{"formula": "LiRuF₆", "sg": "No. 148", "xc": "r2SCAN", "lowest ω_opt(Γ) (< 0 if imaginary) [cm⁻¹]": 102.9}
{"formula": "wurtzite aluminum nitride", "sg": "No. 186", "case": "hafnium replacing aluminum neighboring zinc replacing aluminum", "xc": "HSE06", "remark": "shallow levels aren't counted", "upper limit of the stable charge-state range [e]": 1, "lowest charge at which the defect is stable [e]": -1}
{"formula": "C₁₀H₂₄Cu₂N₄O₈", "sg": "No. 2", "case": "at a pressure of 1 GPa", "xc": "r2SCAN+D3(BJ)", "remark": "not the ground state; doubtful: two programs disagree under rVV10", "electron effective mass [m0]": 4.94}
{"formula": "Ba₂AuO₂Cl", "sg": "No. 166", "case": "(112̄0) in-plane biaxial strain of +2%, no out-of-plane cell relaxation", "xc": "PBEsol", "energy relative to the unstrained structure [meV atom⁻¹]": 6.023, "mean in-plane stress σ_∥ (positive = tensile) [GPa]": 1.828}
{"formula": "La3PuO4Cl4", "sg": "Pmm2", "xc": "r2SCAN", "magnitude of the spin contribution to the plutonium magnetic moment in the presence of SOC [μB]": 4.23, "total spin magnetization with SOC [μB per formula unit]": 4.86}
{"formula": "perovskite SrIrO₃", "sg": "No. 62", "case": "(001) surface plane, terminated by a half layer of Sr₂Ir₂ over O", "xc": "r2SCAN", "m_loc of the uppermost Ir sites [μB]": 0.30}
{"formula": "HfSe₂ (hafnium diselenide)", "sg": "No. 194", "xc": "MS2", "remark": "doubtful: it includes the strain energy of another functional's geometry", "formation energy from the elements [eV per atom]": -1.2}
{"formula": "YZnGe", "sg": "No. 194", "xc": "r2SCAN", "V/N [Å^3/atom]": 20}
{"formula": "CePd₆Bi", "sg": "No. 123", "xc": "r2SCAN", "formation energy from the elements [eV per atom]": -0.5}
{"formula": "Rb₂NaYbBr₆", "sg": "No. 225", "xc": "r2SCAN+rVV10", "formation energy from the elements [eV per atom]": -1.9}
{"formula": "tellurium-I", "case": "electron carriers", "xc": "r2SCAN with spin–orbit coupling", "remark": "The undoped crystal's own electrons and holes change the coefficient by 10 μV/K or more up to 10¹⁹ per cm³ at 600 K and up to 10²⁰ at 900 K, and the second set's often at heavier doping and lower temperature too. Those values, of which some even have their sign reversed, hang on the gap, and on giving electrons and holes the same relaxation time. r2SCAN usually makes a gap too narrow. HSE06 gives these bands a gap of 0.37 eV", "maximum S²σ/τ at 300 K [×10¹⁰ W/(m K² s)]": 47, "maximum S²σ/τ at 600 K [×10¹⁰ W/(m K² s)]": 120, "maximum S²σ/τ at 900 K [×10¹⁰ W/(m K² s)]": 180}
{"formula": "Y₄Se₂S", "sg": "No. 166", "case": "(101̄1) surface plane, terminated by a half layer of S over Y", "xc": "r2SCAN+rVV10", "electron work function [eV]": 3.2}
{"formula": "MgNi₃B₂", "sg": "No. 66", "xc": "r2SCAN", "V/N [Å^3/atom]": 10}
{"formula": "C₉H₁₃N₃O₄", "sg": "No. 2", "xc": "r2SCAN+rVV10", "electron effective mass [m0]": 8.50}
{"formula": "Hf₄NiSi", "sg": "No. 97", "case": "manganese replacing nickel, sublattice concentration 1/4", "xc": "HSE06", "remark": "doubtful: the average over energy may be far from the value at the Fermi level itself, and can even change the other way", "density of states within about 0.4 eV of the Fermi energy [states/eV per atom]": 0.684}
{"formula": "Ga₇Sn₆", "sg": "No. 166", "xc": "r2SCAN", "plasma frequency ω_p [eV]": 7.39, "RMS Fermi velocity [×10⁵ m/s]": 10.8, "ρ·λ [×10⁻¹⁶ Ω m²]": 10.4, "minimum plasma frequency [eV]": 5.77, "maximum plasma frequency [eV]": 8.08, "electrical resistivity times electron mean free path (ρ·λ) for transport along the best axis [×10⁻¹⁶ Ω m²]": 8.97}
{"formula": "PdPt2F9", "sg": "C2", "xc": "HSE06", "electronic contribution to the dielectric constant": 5.95, "index of refraction (n)": 2.44, "birefringence magnitude": 0.290, "normal-incidence reflectance below the band gap": 0.175, "α_e [Å³ per formula unit]": 24.5}
{"formula": "RbKMnBr₄", "sg": "No. 11", "xc": "r2SCAN+U+rVV10", "energy offset ΔE to the next same-spin valence band [eV]": 0.00}
{"formula": "hexagonal ditungsten trinitride", "case": "two-dimensional structure, 3-layer-thick film", "xc": "HSE06+D3(BJ)", "calculated band-gap energy [eV]": 0.0}
{"formula": "Rb₂MoI₂Cl₄", "sg": "No. 139", "xc": "r2SCAN+U+rVV10", "electron effective mass [m0]": 3.10}
{"formula": "Ta6Si", "sg": "Cmmm", "xc": "r2SCAN", "ρ [g/cc]": 15.04, "cohesive energy E_c [eV per atom]": 7.58, "N(E_F) [per eV per atom]": 0.938}
{"formula": "NaPbPdO₄", "sg": "No. 15", "xc": "r2SCAN", "m_e* at 5° from the ab-plane normal [m0]": 0.73, "m_e* along b [m0]": 0.81, "electron effective mass at 5° from the a axis [m0]": 1.1}
{"formula": "BaIr₂In₃", "sg": "No. 63", "xc": "r2SCAN", "plasma frequency ω_p [eV]": 2.98, "RMS Fermi velocity [×10⁵ m/s]": 4.23, "ρ·λ [×10⁻¹⁶ Ω m²]": 25.4, "minimum plasma frequency [eV]": 2.81, "maximum plasma frequency [eV]": 3.17, "electrical resistivity times electron mean free path (ρ·λ) for transport along the best axis [×10⁻¹⁶ Ω m²]": 22.0}
{"formula": "Sc5Mg4Ti", "sg": "P4/mmm", "xc": "r2SCAN", "formation energy from the elements [eV per atom]": 0.0}
{"formula": "MnP-type nickel germanide", "case": "biaxially strained by +0.8% in the (010) plane", "experimental value": "unstrained NiGe (Pnma): volume = 13.40 Å³/atom (diffraction)", "xc": "MACE-MPA-0 (machine-learned potential)", "V/N [Å^3/atom]": 14}
{"formula": "MnFe2Si", "sg": "Fm-3m", "case": "+1.5% uniaxial strain along [001], other dimensions held", "xc": "PBEsol", "remark": "without LO-TO splitting", "highest phonon wavenumber at q = 0 (without LO–TO splitting) [cm⁻¹]": 340}
{"formula": "Pd₂Si₃", "sg": "No. 116", "xc": "LDA", "density of states within about 0.4 eV of the Fermi energy [states/eV per atom]": 0.408}
{"formula": "SrYbZn₂O₂S₂", "sg": "No. 156", "xc": "r2SCAN", "n(Yb 5d) per atom summed over filled states": 1.0, "barycentre of the filled part of the Yb 5d band referenced to the Fermi energy [eV]": -5.96, "barycentre of the filled part of the Yb 4f band referenced to the Fermi energy [eV]": -0.12, "n(Zn 3d) per atom summed over filled states": 9.9, "barycentre of the filled part of the Zn 3d band referenced to the Fermi energy [eV]": -9.09}
{"formula": "Ca4AlGe3", "sg": "Pmm2", "xc": "r2SCAN", "V_zz(Al) [×10²¹ V/m²]": -0.90, "asymmetry parameter of the electric field gradient at Al": 0.47, "magnitude of the Al quadrupole coupling constant [MHz]": 3.20, "max. NQR freq. (Al) [MHz]": 0.923}
{"formula": "Sb₂S₃ (antimony trisulfide)", "sg": "No. 12", "case": "nitrogen replacing sulfur, Wyckoff 4i, at 0.29 0 0.37 in direct coordinates", "xc": "r2SCAN+rVV10 with HSE06 band edges", "remark": "further charges may be stable", "trap level E_t − E_v (+1/−1) [eV]": 0.10, "trap depth E_c − E_t (+1/−1) [eV]": 1.51}
{"formula": "AgAlSiTe₄", "sg": "No. 82", "xc": "r2SCAN+rVV10", "silver phonon band centre [cm⁻¹]": 81, "aluminum phonon band centre [cm⁻¹]": 274, "silicon phonon band centre [cm⁻¹]": 319, "tellurium phonon band centre [cm⁻¹]": 105}
{"formula": "Mn₂Fe₃", "sg": "No. 15", "xc": "r2SCAN", "plasma frequency ω_p [eV]": 5.32, "RMS Fermi velocity [×10⁵ m/s]": 5.01, "ρ·λ [×10⁻¹⁶ Ω m²]": 12.3, "minimum plasma frequency [eV]": 5.16, "maximum plasma frequency [eV]": 5.40, "electrical resistivity times electron mean free path (ρ·λ) for transport along the best axis [×10⁻¹⁶ Ω m²]": 11.5}